Entropy at 300 K: theory against experiment

InBr (Cmcm)
- calculated, GGA-PBEsol: 112.3 J/(K mol InBr)
- calculated, PET-OMAD-S (machine-learned potential): 114 J/(K mol InBr)
- lab: 113.9 J/(mol K) (standard entropy, 298 K)
- lab: 112 J/(mol K) (standard entropy, orthorhombic)

α-AlF3 (R-3c)
- calculated, r²SCAN: 64.24 J/(K mol AlF3)
- calculated, PET-OMAD-S (machine-learned potential): 70.12 J/(K mol AlF3)
- calculated, GGA-PBEsol: 68.6 J/(K mol AlF3)
- lab: 66.48 J/(mol K) (standard entropy, single crystal, 298.15 K, heat capacity calorimetry)
- lab: 66.44 J/(mol K) (standard entropy, 298 K)
- lab: 66.4 J/(mol K) (standard entropy, hexagonal, 298 K)
- lab: 66 J/(mol K) (standard entropy, trigonal, 298.15 K)

rock-salt CsF (Fm-3m)
- calculated, GGA-PBEsol: 92.56 J/(K mol CsF)
- calculated, PET-OMAD-S (machine-learned potential): 94.02 J/(K mol CsF)
- calculated, r²SCAN: 91.2 J/(K mol CsF)
- calculated, GGA-PBE: 97.12 J/(K mol CsF)
- calculated, DFT-LDA: 87.98 J/(K mol CsF)
- lab: 92.8 J/(mol K) (standard entropy, 298.15 K, evaluated compilation)

Os (P63/mmc)
- calculated, GGA-PBE: 32.91 J/(K mol Os)
- calculated, PET-OMAD-S (machine-learned potential): 31.18 J/(K mol Os)
- calculated, r²SCAN: 32.1 J/(K mol Os)
- calculated, GGA-PBEsol: 31.86 J/(K mol Os)
- lab: 32.6 J/(mol K) (standard entropy, hcp, 298 K)
- lab: 32.64 J/(mol K) (standard entropy, 298 K)